DFT results

We ran HSE06 on cubic Tl2MnF6 (#225) and found that its calculated lowest direct bandgap is 3.81 eV and its calculated fundamental gap including spin–orbit effects is 3.77 eV.
We ran HSE06 on monoclinic KTiCl4 (#15) and found that its calculated lowest direct bandgap is 2.64 eV.
We ran HSE06 on monoclinic Cu4MgO5 (#15) and found that its calculated lowest direct bandgap is 3.38 eV.
When monoclinic KAgMoBr6 (#15) is calculated with HSE06, the calculated lowest direct bandgap is 0.62 eV.
When K3HSe2O8 (C2/c) is calculated with HSE06, the calculated lowest direct bandgap is 5.92 eV and the calculated fundamental gap including spin–orbit effects is 5.92 eV.
When CsInAl2Cl8 (R-3) is calculated with HSE06, the calculated lowest direct bandgap is 5.09 eV and the calculated fundamental gap including spin–orbit effects is 5.03 eV.
When orthorhombic CsYZnSe3 (#63) is calculated with PBE0, the calculated lowest direct bandgap is 3.80 eV. Experimentally, it has an optical gap of 2.29 eV (orthorhombic, (001) face).
When paraelectric antimony sulfoiodide is calculated with PBEsol, the calculated lowest direct bandgap is 1.59 eV. Experimentally, SbSI (Pnma) has a smallest direct gap of 1.88 eV (paraelectric, along c, 298 K, E parallel to c, absorption edge).
When zircon-type ScVO4 (I41/amd) is calculated with HSE06, the calculated lowest direct bandgap is 4.16 eV. Experimentally, ScVO4 (I41/amd) has an optical gap of 3.49 eV (77 K, lowest band of the luminescence excitation spectrum).
When monoclinic NdTm3S6 (#11) is calculated with HSE06 (remark: 4f levels left out), the calculated lowest direct bandgap is 1.79 eV.
We ran HSE06 on MgZrPd2Sb2 (I-42d) and found that its calculated lowest direct bandgap is 0.53 eV, its calculated fundamental gap including spin–orbit effects is 0.50 eV and its calculated minimum vertical band gap in the presence of SOC is 0.52 eV.
When Na3AlF7 (P-1) is calculated with HSE06, the calculated lowest direct bandgap is 3.46 eV.